Task: estimate the hybrid DFT (HSE06) result for Mg4Sb2O9 (P-3c1).
Answer: theoretical VBM–CBM gap 4.8 eV

Task: estimate the hybrid DFT (HSE06) result for TaNbSn (I4mm).
Answer: theoretical VBM–CBM gap 0.0 eV

Q: What does DFT (r2SCAN) give for Al₇P₄Sb₃ (R3m)?
A: The theoretical VBM–CBM gap is 0.5 eV.

Q: What does optB86b-vdW give for TiOBr (Pmmn)?
A: The theoretical VBM–CBM gap is 0.0 eV.
Experiment gives it a band gap of 1.65 eV.

Task: estimate the hybrid DFT (HSE06) result for Na2Ta4O11 (R-3c) (on the r2SCAN structure).
Answer: theoretical VBM–CBM gap 5.0 eV
In the lab, it shows a band gap of 4.1 eV (powder, UV-vis diffuse reflectance).

Q: What does hybrid DFT (HSE06) give for NiPt₂Si₃Zr₃ (Imm2) (keeping the Ti₃Pt₂NiSi₃ lattice)?
A: The theoretical VBM–CBM gap is 1.4 eV.

Task: estimate the hybrid DFT (HSE06) result for Ca2YOsO6 (P21/c).
Answer: theoretical VBM–CBM gap 2.4 eV

Q: What does GLLB-SC give for beta-cristobalite O₂Si (Fd3̄m)?
A: The theoretical VBM–CBM gap is 10.2 eV.
Experiment gives O2Si (amorphous) a band gap of 8.9 eV (approximate).

Task: estimate the hybrid DFT (HSE06) result for the (110) surface of Ta3Nb2Au (P4/mmm) (9.4 Å film).
Answer: theoretical VBM–CBM gap 0.0 eV

Q: What does hybrid DFT (HSE06) give for GdTb(PO4)2 (I-4m2) (remark: 4f levels left out)?
A: The theoretical VBM–CBM gap is 7.7 eV.

Task: estimate the HSE12 result for Br₆K₂Pd (R3̄).
Answer: theoretical VBM–CBM gap 1.7 eV

Q: What does hybrid DFT (HSE06) give for CeF₆Na₂Rb (R3)?
A: The theoretical VBM–CBM gap is 4.4 eV.